* tetragonal SnTc2Ti3 in P4/mmm: r²SCAN mean atomic volume 16.1 A^3/atom
* Ce3Th4O14 in C2/m: r²SCAN mean atomic volume 14.1 A^3/atom
* Mo2Re2S7Se in P3m1: r²SCAN+D3(BJ) mean atomic volume 18.0 A^3/atom
* rhombohedral F6K4Mn in R-3c: r²SCAN+U mean atomic volume 17.0 A^3/atom
* orthorhombic Cs2O14P4Pd3 in Cmc2_1: r²SCAN mean atomic volume 17.1 A^3/atom [measured: volume 16.75 Å³/atom (298 K, diffraction)]
* MgCdS2 in P3m1: PBEsol mean atomic volume 23.6 A^3/atom
* Ag7AsS6 in P213: optB88-vdW mean atomic volume 21.0 A^3/atom [measured: volume 20.52 Å³/atom (diffraction)]
* orthorhombic BCPa in Cmcm: r²SCAN mean atomic volume 12.8 A^3/atom